{"compound": "CaNiPt₃O₈", "space_group": "R3̄m, No. 166", "system": "at 300 K", "method": "r²SCAN+U", "lattice thermal conductivity within one 100 nm grain (a) [W/(m K)]": 15, "lattice thermal conductivity within one 100 nm grain (b) [W/(m K)]": 15, "lattice thermal conductivity within one 100 nm grain (c) [W/(m K)]": 2.3}
{"compound": "AgAl₂S₃I", "space_group": "Cm, No. 8", "method": "DFT (r2SCAN)", "lowest optical phonon at the zone centre (negative if imaginary) [cm⁻¹]": 29.33}
{"compound": "Ru₅AuAl₆", "space_group": "Immm, No. 71", "method": "DFT (r2SCAN)", "nearest neighbours (Ru–Al) [Å]": 2.53, "nearest neighbours (Au–Al) [Å]": 2.69}
{"compound": "U₂O₄BrCl", "system": "atomically thin sheet", "method": "TASK", "largest spin moment on one atom [μB]": 1.151}
{"compound": "RhSi₂", "space_group": "Fm3̄m, No. 225", "method": "SG4", "density of states within about 0.4 eV of the Fermi level [states/eV per atom]": 0.325}
{"compound": "Be₂(BO₃)F(101̄10)", "space_group": "R3̄c, No. 167", "system": "half a layer of F termination above O, from the bulk band edges", "method": "hybrid DFT (HSE06)", "surface electron affinity [eV]": 2.0}
{"compound": "Li₄PbTiO₆", "space_group": "C2, No. 5", "method": "DFT (r2SCAN)", "hole mass (at 5° from c) [m_e]": 1.8, "hole mass (along b) [m_e]": 2.0, "hole mass (at 5° from the normal to the bc plane) [m_e]": 2.9}
{"compound": "CaYO₄", "space_group": "Cm, No. 8", "method": "MACE-MPA-0 (machine-learned potential)", "remark": "without LO-TO splitting", "top optical phonon [cm⁻¹]": 935}
{"compound": "Th(SO₄)(TeO₃)", "space_group": "P2₁/c, No. 14", "method": "r²SCAN+rVV10", "elastic constant (C11) [GPa]": 71.6, "elastic constant (C12) [GPa]": 21.3, "elastic constant (C13) [GPa]": 44.2, "elastic constant (C22) [GPa]": 137, "elastic constant (C23) [GPa]": 32.2, "elastic constant (C33) [GPa]": 142}
{"compound": "BaBe2N2", "space_group": "I4/mcm", "method": "hybrid DFT (HSE06)", "complexity factor of the holes in HSE06": 9.2, "hole mass in HSE06, in the lightest direction [mₑ]": 1.49, "hole mass in HSE06, in the heaviest direction [mₑ]": 31.78, "least vertical distance from the holes' band to the next, near its edge, in HSE06 [eV]": 0.04, "assured complexity factor of the holes in HSE06": 3.4, "assured density-of-states mass of the holes in HSE06 [mₑ]": 4.57}
{"compound": "C2H7N5O4", "space_group": "P21/c", "lab value": "volume = 9.01 Å³/atom (100 K, diffraction)", "method": "r²SCAN+rVV10", "volume [Å³ per atom]": 9}
{"compound": "Sr₆Ga₂RuO₁₂", "space_group": "C2/m, No. 12", "method": "DFT (r2SCAN)", "largest spin moment within a sphere [μB]": 1.05}
{"compound": "I4/mmm VNi3(001) on I41md TaAs(001)", "method": "r²SCAN+rVV10", "shortest distance across [Å]": 2.60, "contact potential [eV]": 0.332}
{"compound": "Sc₄Ni₂InGe₄", "space_group": "C2/m, No. 12", "method": "DFT (r2SCAN)", "permittivity at 633 nm (ε1)": 4.1, "permittivity at 633 nm (ε2)": 20}
{"compound": "ordered Mg₀.₅Hg₀.₅S", "space_group": "P3m1, No. 156", "system": "Hg antisite on the Mg site", "method": "DD-RSH-CAM", "transition level above valence band (+4/0) [eV]": 0.40, "transition level below conduction band (+4/0) [eV]": 1.91}
{"compound": "Zr₃Se₂", "space_group": "I4/mmm, No. 139", "method": "BEEF-vdW", "bulk modulus [GPa]": 51}
{"compound": "Li₂CaUCl₈", "space_group": "P1̄, No. 2", "method": "r²SCAN+U", "sizes of spin moments (with spin-orbit coupling, U) [μB]": 1.76, "net spin moment (with spin-orbit coupling) [μB per formula unit]": 1.89}
{"compound": "ScZr₃N₄", "space_group": "Pm3̄m, No. 221", "method": "DFT (r2SCAN)", "highest phonon energy [meV]": 67}
{"compound": "KV₄O₁₀", "space_group": "Cm, No. 8", "method": "hybrid DFT (HSE06)", "sizes of the largest moments within atomic spheres (V) [μB]": 0.38}
{"compound": "PdAu₁₅", "space_group": "P6̄m2, No. 187", "method": "DFT (r2SCAN)", "rms displacement along one axis at 298 K (Pd) [Å]": 0.099, "rms displacement along one axis at 298 K (Au) [Å]": 0.102}
{"compound": "MgAs₂", "space_group": "I4₁22, No. 98", "method": "DFT (r2SCAN)", "hole mass (in the ab plane) [m_e]": 0.74, "hole mass (along c) [m_e]": 0.22}
{"compound": "Hf₄BN₃", "space_group": "Pm3̄m, No. 221", "method": "OFR2", "density of states within about 0.2 eV of the Fermi level [states/eV per atom]": 0.274}
{"compound": "Ba3InAs3", "space_group": "Pnma", "method": "r²SCAN+rVV10", "density [g/cm³]": 5.36, "energy above competing phases [meV/atom]": -36, "cohesive energy [eV/atom]": 3.88}
{"compound": "InNH5OF4", "space_group": "P-1", "system": "neutral H vacancy (site 2 of 5), 24-atom cell", "method": "DFT (LDA)", "net spin moment of the cell [μB]": 1, "largest spin moment on one atom [μB]": 0.723}
{"compound": "BeSe", "space_group": "P4₂/mnm, No. 136", "method": "DFT (r2SCAN)", "distance to the next valence band [eV]": 0.00}
{"compound": "Ba₂MnTeO₆", "space_group": "Fm3̄m, No. 225", "method": "r²SCAN+U shifted to the HSE06 gap", "refractive index at long wavelengths": 2.02, "electronic permittivity": 4.09, "refractive index at 589 nm": 2.08, "onset of direct absorption at 1 per μm [eV]": 3.48, "calculated onset above band gap [eV]": 1.17, "onset of direct absorption at 10 per μm [eV]": 4.24}
{"compound": "Fr₄Be₃O₅", "space_group": "C2/c, No. 15", "method": "DFT (r2SCAN)", "energy above hull [meV/atom]": 18, "density [g/cm³]": 6.96, "formation energy with spin-orbit coupling [eV/atom]": -2.053}
{"compound": "ordered In₀.₅Al₀.₅N(010)", "space_group": "Pna2₁, No. 33", "system": "N termination above InAl, from the bulk band edges", "method": "DFT (r2SCAN)", "surface ionization energy [eV]": 5.9}
{"compound": "ordered Zr₂.₅Ti₀.₅Ru₂", "space_group": "P4/mmm, No. 123", "method": "DFT (r2SCAN)", "nearest neighbours (Zr–Ru) [Å]": 2.82, "nearest neighbours (Zr–Ti) [Å]": 2.96}
{"compound": "BaLaZn₂Si₂", "space_group": "P3̄m1, No. 164", "method": "DFT (r2SCAN)", "elastic constant (C11) [GPa]": 139, "elastic constant (C12) [GPa]": 29.4, "elastic constant (C13) [GPa]": 30.9, "elastic constant (C33) [GPa]": 105, "elastic constant (C44) [GPa]": 39.0, "elastic constant (C14) [GPa]": 1.2}
{"compound": "MgAg2Au", "space_group": "F-43m", "method": "DFT (r2SCAN)", "states at the Fermi level [per eV per atom]": 0.27}
{"compound": "CoRu₃Al₄", "space_group": "I4/mmm, No. 139", "method": "DFT (r2SCAN)", "net moment [μB per atom]": 0.0}